{"formula": "Li2AgSbSe4", "sg": "I-4", "xc": "r2SCAN+rVV10", "⟨q_Bader⟩(Li) [e]": 0.88, "⟨q_Bader⟩(Ag) [e]": 0.32, "⟨q_Bader⟩(Sb) [e]": 1.24, "⟨q_Bader⟩(Se) [e]": -0.83}
{"formula": "Sn₂Na₂KBr₇", "sg": "Imm2, No. 44", "xc": "r2SCAN+rVV10", "hole mass along the a-axis [mₑ]": 0.12, "effective mass of holes in the c direction [mₑ]": 0.13}
{"formula": "alpha-titanium", "sg": "P6₃/mmc, No. 194", "case": "-0.5% [112̄0] uniaxial strain", "xc": "r²SCAN", "atomic volume [Å3/atom]": 17, "experiment": "unstrained Ti (P63/mmc): volume = 17.66 Å³/atom (diffraction)"}
{"formula": "Ca3Ti2O7", "sg": "Cmc21", "case": "Ca vacancy, site 8b at 0.19 0.24 0.08", "xc": "r2SCAN with HSE06 band edges", "(3+/2+) triple donor level above the valence band [eV]": 0.91, "(3+/2+) triple donor level below the conduction band [eV]": 3.15, "(2+/+) double donor level above the valence band [eV]": 1.13, "(2+/+) double donor level below the conduction band [eV]": 2.93}
{"formula": "CuPd₂Zn", "sg": "Fm3̄m, No. 225", "case": "at the lattice parameters of MgPd₂Cu", "xc": "HSE06", "density of electronic states g(E) within roughly 0.2 eV on either side of the Fermi level [states/eV per atom]": 0.126}
{"formula": "Rh₂La₂Sb", "sg": "P4/mbm, No. 127", "xc": "r²SCAN", "computed bandgap [eV]": 0.0}
{"formula": "Na4CuBr5", "sg": "R3m", "xc": "HSE06", "computed lowest direct bandgap [eV]": 2.943}
{"formula": "MgCoSn₂V₃P₆O₂₄", "sg": "P1, No. 1", "xc": "r2SCAN+U", "atomic volume [Å3/atom]": 13}
{"formula": "HgCu₂SiTeS₃", "sg": "Cm, No. 8", "case": "point defect F_Te, at the chemical potential limit most favorable to the defect", "xc": "r2SCAN with HSE06 band edges", "formation energy for E_F in the middle of the band gap [eV]": 0.70}
{"formula": "ordered LiIn₀.₅Ga₀.₅Te₂", "sg": "I4̄, No. 82", "xc": "r2SCAN+rVV10", "stiffness coefficient c16 [GPa]": -0.3}
{"formula": "TaTiSr₃O₇", "sg": "I4mm, No. 107", "xc": "r²SCAN", "mass density [g/cc]": 6.17, "formation energy with respect to competing phases [meV per atom]": 17, "crystal binding energy relative to isolated atoms [eV per atom]": 6.41, "Fermi-level density of states [per eV per atom]": 0.20}
{"formula": "Li4CrVTe2O12", "sg": "P1", "xc": "r²SCAN", "net spin moment [μB per atom]": 0.1}
{"formula": "Pt₆Ru₂Cr", "sg": "C2/m, No. 12", "xc": "PBEsol", "remark": "not the ground state", "density of electronic states g(E) within roughly 0.2 eV on either side of the Fermi level [states/eV per atom]": 1.198, "spin polarization ratio near the Fermi energy [%]": 8.92, "G_H [GPa]": 104.8, "E_Hill [GPa]": 280.1, "maximum spin magnetic moment on a single atom [μB]": 0.994, "Poisson's ratio ν_H in the Hill approximation": 0.336}
{"formula": "OsCoAcO₆", "sg": "P312, No. 149", "xc": "r2SCAN+U", "DOS at E_F with SOC [per eV per atom]": 0.07}
{"formula": "PbSn₄Se₅", "sg": "I4/m, No. 87", "xc": "r²SCAN", "minimum optical phonon frequency ω_min at the Γ point (imaginary modes negative) [1/cm]": -54.08}
{"formula": "Ti6Ru3Os3AsP5", "sg": "P31m", "xc": "r²SCAN", "net spin moment [μB per atom]": 0.0}
{"formula": "LaRuGe", "sg": "I4/mmm", "xc": "r²SCAN", "⟨q_Bader⟩(La) [e]": 1.38, "⟨q_Bader⟩(Ru) [e]": -0.64, "⟨q_Bader⟩(Ge) [e]": -0.74}
{"formula": "Co₂Mn", "sg": "Fd3̄m, No. 227", "case": "point defect Cr_Mn, substitution level 1/8", "xc": "HSE12", "density of electronic states g(E) within roughly 0.4 eV on either side of the Fermi level [states/eV per atom]": 0.308, "spin polarization ratio near the Fermi energy [%]": -25.38, "total spin magnetic moment of the cell [μB]": 65.8, "maximum spin magnetic moment on a single atom [μB]": 4.251}
{"formula": "BaAg2Ga3", "sg": "Cmcm", "xc": "r²SCAN", "⟨q_Bader⟩(Ba) [e]": 1.23, "⟨q_Bader⟩(Ag) [e]": -0.41, "⟨q_Bader⟩(Ga) [e]": -0.14}
{"formula": "KB₅O₉H₂", "sg": "P2₁/c, No. 14", "xc": "r²SCAN", "first-neighbor distance r(H–O) [angstrom]": 0.97, "first-neighbor distance r(B–O) [angstrom]": 1.34, "first-neighbor distance r(K–O) [angstrom]": 2.66}
{"formula": "Ru₂Ta₃", "sg": "P4/m, No. 83", "xc": "PBEsol", "computed bandgap [eV]": 0.0}
{"formula": "Bi₂Ag₃Sr", "sg": "C2/m, No. 12", "xc": "r2SCAN+rVV10", "average Bader volume per Sr atom [Å3]": 20.3, "average Bader volume per Ag atom [Å3]": 21.8, "average Bader volume per Bi atom [Å3]": 32.6}
{"formula": "GaSnI2Br", "sg": "Cmcm", "xc": "r2SCAN+rVV10", "atomic volume [Å3/atom]": 35}
{"formula": "CoMoWTi", "sg": "Imm2, No. 44", "xc": "PET-OMat-S (machine-learned potential)", "K_0 [GPa]": 203}